r²SCAN run on C2O2Tl (space group C2/m) finished: formation energy = -0.7 eV atom⁻¹
GGA-PBEsol run on AlPd3 (space group Cmcm) finished: formation energy = -0.6 eV atom⁻¹
r²SCAN run on Cl6HoNa3 (space group R3) finished: formation energy = -2.3 eV atom⁻¹
optB86b-vdW run on InSBr (indium thiobromide) (space group Pmmn) finished: formation energy = -0.7 eV atom⁻¹
r²SCAN run on IrLiS2 (space group R-3m) finished: formation energy = -0.8 eV atom⁻¹
r²SCAN run on InO4Pa (space group I41/a) finished: formation energy = -3.0 eV atom⁻¹
r²SCAN run on F4LuTl (space group I4/mcm) finished: formation energy = -3.5 eV atom⁻¹
r²SCAN run on SrTl5 (space group P-62m) finished: formation energy = -0.2 eV atom⁻¹
r²SCAN run on AlCuIrRu (space group P4mm) finished: formation energy = -0.2 eV atom⁻¹
GGA-PBEsol run on W2PdB2 (space group Immm) finished: formation energy = -0.3 eV atom⁻¹
r2SCAN+rVV10 run on AgBr6NaPd (space group R3) finished: formation energy = -0.7 eV atom⁻¹
r²SCAN run on Ba3BrInS4 (space group P-43m) finished: formation energy = -1.9 eV atom⁻¹
r2SCAN+rVV10 run on elpasolite CrF6K2Na finished: formation energy = -3.2 eV atom⁻¹
r²SCAN run on Rb3Ta(O2)4 (rubidium tetraperoxotantalate) (space group I-42m) finished: formation energy = -1.6 eV atom⁻¹
optB86b-vdW run on demicheleite-(Br) (BiSBr) (space group Pnma) finished: formation energy = -0.6 eV atom⁻¹; vs measured: formation enthalpy = -168 kJ/mol (at 298 K, from decomposition pressures)
r²SCAN run on bixbyite indium sesquioxide (space group Ia-3) finished: formation energy = -1.9 eV atom⁻¹; vs measured: formation enthalpy = -925.79 kJ/mol (cubic, 298.15 K)
GGA-PBEsol run on Mg2Ge (space group I4/mcm) finished: formation energy = -0.1 eV atom⁻¹; vs measured: Mg2Ge (CaF2 type (C1), Fm-3m): formation enthalpy = -115 kJ/mol, or -0.399 eV/atom (298 K)
r2SCAN+rVV10 run on AuGaSe4Tl2 (space group I4/mcm) finished: formation energy = -0.5 eV atom⁻¹
r2SCAN+rVV10 run on Br3CsPd (space group C2/m) finished: formation energy = -1.0 eV atom⁻¹
r2SCAN+rVV10 run on LiSrAs (space group P63/mmc) finished: formation energy = -1.2 eV atom⁻¹
GGA-PBE run on Au3Bi4Ho3 (space group I-43d) finished: formation energy = -0.6 eV atom⁻¹
r²SCAN run on Sr2Rh9B6 (space group P6/mmm) finished: formation energy = -0.6 eV atom⁻¹
r²SCAN run on YBiTe3 (space group R-3m) finished: formation energy = -0.9 eV atom⁻¹
GGA-PBE run on Be2Li10O7 (space group P-1) finished: formation energy = -2.0 eV atom⁻¹